DFT results

Cs2BiF6 (Fm-3m), (111) surface, 21.5 Å film by r2SCAN+SOC (remark: doubtful: the average over energy may be far from the value at the Fermi level itself, and can even change the other way) -> density of states N(E) averaged over approximately E<sub>F</sub> ± 0.2 eV 0.547 states/eV per atom
tetragonal SrAgInF<sub>6</sub> (#102) by r2SCAN meta-GGA (remark: has imaginary modes) -> ion-clamped dielectric constant 2.25, ionic contribution to the dielectric constant 5.43, RI 1.50, Δn 0.029, below-bandgap Fresnel reflectance 0.040, electronic contribution to the polarizability 10.8 Å³ per formula unit
monoclinic SrCaLa<sub>2</sub>Ag<sub>2</sub>Te<sub>6</sub> (#6) by HSE06 hybrid DFT -> calculated E<sub>gap</sub> 1.39 eV
triclinic Sr<sub>16</sub>Ge<sub>7</sub>O<sub>28</sub>(CO<sub>4</sub>) (#1) by r2SCANh -> crystal density 4.98 g/cc, energy relative to competing phases 21 meV atom⁻¹
triclinic C<sub>24</sub>H<sub>24</sub>I<sub>2</sub>S<sub>2</sub>Si<sub>2</sub> (#2) by HSE06 hybrid DFT -> calculated E<sub>gap</sub> 1.75 eV
monoclinic Mg<sub>2</sub>Cd<sub>3</sub>ZnS<sub>6</sub> (#10) by SevenNet-0 (machine-learned potential) -> lowest ω<sub>opt</sub>(Γ) (< 0 if imaginary) -80.05 1/cm
monoclinic Sr<sub>2</sub>CaLaTe<sub>4</sub> (#10) by r2SCAN+rVV10 -> imaginary dielectric function ε<sub>2</sub> (interband only) at 0.5 eV 0.13, imaginary dielectric function ε<sub>2</sub> (interband only) at 0.75 eV 0.89, imaginary dielectric function ε<sub>2</sub> (interband only) at 1 eV 0.96, imaginary dielectric function ε<sub>2</sub> (interband only) at 1.25 eV 1.2, imaginary dielectric function ε<sub>2</sub> (interband only) at 1.5 eV 1.0, imaginary dielectric function ε<sub>2</sub> (interband only) at 2 eV 0.45
triclinic LiCaBO<sub>3</sub> (lithium calcium borate) (#2) by MACE-MPA-0+D3(BJ) (machine-learned potential) -> cell volume per atom 11.2 A^3/atom [experiment: LiCaBO3 (Pbca): volume = 10.30 Å³/atom (diffraction)]